{"compound": "Mg₂SSe", "space_group": "P4/mmm", "method": "r2SCAN+rVV10", "mean atomic volume [Å3/atom]": 18.9}
{"compound": "B₄RuSc", "space_group": "Pbam", "method": "DFT-r2SCAN", "mean atomic volume [Å3/atom]": 9.4}
{"compound": "Cu₂NiS₅W", "space_group": "P2₁/m", "method": "r2SCAN+rVV10", "mean atomic volume [Å3/atom]": 16.3}
{"compound": "AgFSrTe", "space_group": "P4/nmm", "method": "r2SCAN+rVV10", "mean atomic volume [Å3/atom]": 22.3}
{"compound": "CuMnO₄Sb", "space_group": "Imma", "method": "r2SCAN+U", "mean atomic volume [Å3/atom]": 12.5}
{"compound": "AuInN₂Ti₄", "space_group": "P6̄m2", "method": "DFT-r2SCAN", "mean atomic volume [Å3/atom]": 13.8}
{"compound": "He", "space_group": "P6₃/mmc", "method": "HSE06+D3", "remark": "doubtful: two programs disagree under rVV10", "mean atomic volume [Å3/atom]": 13.3}
{"compound": "CaCl₂H₂Yb", "space_group": "P4mm", "method": "DFT-r2SCAN", "mean atomic volume [Å3/atom]": 16.4}
{"compound": "Cr₄Cu₃O₁₂Y", "space_group": "Im3̄", "method": "r2SCAN+rVV10", "remark": "doubtful", "mean atomic volume [Å3/atom]": 9.4}
{"compound": "PbS", "space_group": "P6₃/mmc", "method": "r2SCAN+rVV10", "mean atomic volume [Å3/atom]": 26.5, "measured": "PbS (Fm-3m): volume = 26.15 Å³/atom (diffraction)"}
{"compound": "Ga₂Te₃", "space_group": "Imm2", "method": "r2SCAN+rVV10", "mean atomic volume [Å3/atom]": 31.3}
{"compound": "Ga₁₆PoSe₁₆Sr₇Te₁₆", "space_group": "P1", "method": "HSEsol", "mean atomic volume [Å3/atom]": 29.4}
{"compound": "C5H9Br4FeN2", "space_group": "P21", "method": "r2SCAN+rVV10", "mean atomic volume [Å3/atom]": 14.5, "measured": "volume = 15.59 Å³/atom (300 K, diffraction)"}
{"compound": "Al₃MoRu₄", "space_group": "Cmmm", "system": "Cmmm order with 33% unlike pairs", "method": "DFT-PBEsol", "remark": "doubtful: it relaxed to a cell whose proportions differ from the given one's by over 8%", "mean atomic volume [Å3/atom]": 13.5}
{"compound": "LiPtSnY", "space_group": "F4̄3m", "method": "r2SCAN+rVV10", "mean atomic volume [Å3/atom]": 18.6}
{"compound": "Co₂Ni₇", "space_group": "P3̄1m", "method": "DFT-PBEsol", "mean atomic volume [Å3/atom]": 10.4}
{"compound": "Ba3NbAs4", "space_group": "Pnma", "method": "r2SCAN+rVV10", "mean atomic volume [Å3/atom]": 31.2}
{"compound": "In3Ga5Se5S3", "space_group": "P3m1", "system": "at 2 GPa", "method": "PET-MAD-S 1.6+D3(BJ) (machine-learned potential)", "mean atomic volume [Å3/atom]": 23.7}
{"compound": "face-centered cubic Pt", "method": "DFT-r2SCAN", "mean atomic volume [Å3/atom]": 15.3, "measured": "volume = 15.09 Å³/atom (diffraction)"}
{"compound": "LiGaS2", "space_group": "Pna21", "method": "DFT-r2SCAN", "mean atomic volume [Å3/atom]": 20.1, "measured": "volume = 19.90 Å³/atom (diffraction)"}
{"compound": "Ba3SiO", "space_group": "Imma", "system": "at 4.5 GPa", "method": "DFT-PBEsol", "mean atomic volume [Å3/atom]": 27.0}
{"compound": "GaPdPt₂Sc₄", "space_group": "R3̄m", "system": "+0.75% uniaxial strain along [0001]", "method": "DFT-r2SCAN", "mean atomic volume [Å3/atom]": 18.1}
{"compound": "In2MnMgF6", "space_group": "Fm-3m", "method": "DFT-r2SCAN", "mean atomic volume [Å3/atom]": 14.3}
{"compound": "scheelite-type BaMoO₄", "space_group": "I4₁/a", "method": "B3LYP", "mean atomic volume [Å3/atom]": 17.4, "measured": "volume = 16.67 Å³/atom (298 K, diffraction)"}